Calculated properties

- YCoGe2 [Cmcm, #63]: MACE-MPA-0 (machine-learned potential) K_0 107 GPa
- SrCoNiSi2 [I-4m2]: DFT (r2SCAN) K_0 72 GPa
- ZnFe(PO4)2 [P21/m]: r2SCAN+U K_0 53 GPa
- Cs2TiGe3O9 [P6_3/m, #176]: r2SCAN+rVV10 K_0 76 GPa
- Ba2CeTaO6 [C2/m, #12]: r2SCAN+U K_0 134 GPa
- Pt2CuAl4 [C2/m]: DFT (r2SCAN) K_0 144 GPa
- Cu2WO4 [Cmc2_1, #36]: DFT (r2SCAN) K_0 95 GPa
- Rh2AlIn [P-3m1, #164], m/n superlattice, m = 3, n = 3: MACE-MPA-0 (machine-learned potential) K_0 164 GPa
- Ti3GaC [Pm-3m]: DFT (r2SCAN) K_0 163 GPa
- PtSe [P4_2/mmc, #131]: DFT (r2SCAN) K_0 118 GPa
- Sr2PtAuIn4 [Amm2, #38]: DFT (r2SCAN) K_0 54 GPa
- LuGa [Cmcm, #63]: DFT (r2SCAN) K_0 79 GPa
- orthorhombic perovskite NaMnF3: HSEsol K_0 68 GPa
- Y4Cu2AuSb8 [I-42m, #121]: DFT (r2SCAN) K_0 73 GPa
- BaMg2CoGa [P4/mmm]: DFT (r2SCAN) K_0 45 GPa
- Mg2GaSn [I4/mmm, #139]: DFT-PBEsol K_0 49 GPa
- YB6 [Pm-3m]: B3LYP K_0 175 GPa [experimental value: bulk modulus 165.9 GPa (cubic CaB6-type, 300 K, synchrotron X-ray diffraction in diamond anvil cell)]
- double perovskite Sr2CaUO6: DFT (r2SCAN) K_0 109 GPa
- CaPd3Si2 [Imma, #74]: DFT (r2SCAN) K_0 130 GPa
- Ba6In2NF [Fm-3m, #225]: r2SCAN+rVV10 K_0 31 GPa
- HfMnZn4 [F-43m, #216]: DFT (r2SCAN) K_0 106 GPa
- Ga7Ti8IrF48 [P-1, #2]: r2SCAN+U K_0 32 GPa
- half-Heusler LiMgBi: r2SCAN+rVV10 K_0 36 GPa
- ScNi5As [P4/mmm, #123]: DFT (r2SCAN) K_0 166 GPa